Reported measurements

formula & method & conventional cell volume [Å³] \\
\hline
Ni3P (Fe3P type, I-4, Z = 8) & experiment & 351.7 \\
NbSe2 (P-6m2, 12 atoms per cell, refined powder X-ray diffraction) & experiment & 258.7 \\
FeSe2 (Pa-3, Z = 4, powder) & experiment & 192.7 \\
H2C2BrN3 (Pbca, Z = 8, 296 K, diffraction) & experiment & 868.1 \\
NaO (P-62m, 12 atoms per cell, diffraction) & experiment & 148.9 \\
CsUCuSe3 (Cmcm, Z = 4, 153 K, diffraction) & experiment & 701.2 \\
GdC2 (I4/mmm, Z = 2) & experiment & 87.21 \\
SnTe (NaCl type, Fm-3m, Z = 4) & experiment & 253 \\